* P42/mnm IrO2(100) on P-421m BaTe3(100): r²SCAN+rVV10 (remark: this method failed a lab check: work of separation) work of separation 1.43 J/m²
* Na4MgTeO6 (space group C2, No. 5): r²SCAN mean electron effective mass 0.46 electron masses
* non-crystalline Ta28.57O71.43 (at.%), Au interstitial defect, site-to-site average: HSE (remark: this method failed its lab check; a learned potential made the glass) transition level above valence band (0/-1) 3.16 eV, transition level below conduction band (0/-1) 1.72 eV, transition level above valence band (+3/+1) 1.63 eV, transition level below conduction band (+3/+1) 3.25 eV, transition level above valence band (+1/-1) 3.63 eV, transition level below conduction band (+1/-1) 1.25 eV
* Sr2CuO2Cl2 (space group I4/mmm, No. 139): HSE calculated band gap 2.7 eV [measured: optical gap = 2.0 eV (roughly, at the peak of the charge-transfer exciton, at an unstated temperature, from the optical absorption spectrum)]
* tin titanium oxide Sn2TiO4 (space group P-3m1, No. 164): GGA-PBEsol formation energy -1.8 eV per atom
* Na3MnNp2Se6 (space group C2/m): r²SCAN+rVV10 hole mass (along b) 1.8 m_e, hole mass (along a) 1.8 m_e, hole mass (normal to the ab plane) 21 m_e
* MgAl14O18(NO3)2(OH)6 (space group P-1): r²SCAN+rVV10 bulk modulus 103 GPa
* Ag6ZnSb (space group P4/mmm): r²SCAN elastic constant (C11) 134 GPa, elastic constant (C12) 67.6 GPa, elastic constant (C13) 82.7 GPa, elastic constant (C33) 106 GPa, elastic constant (C44) 31.3 GPa, elastic constant (C66) 4.4 GPa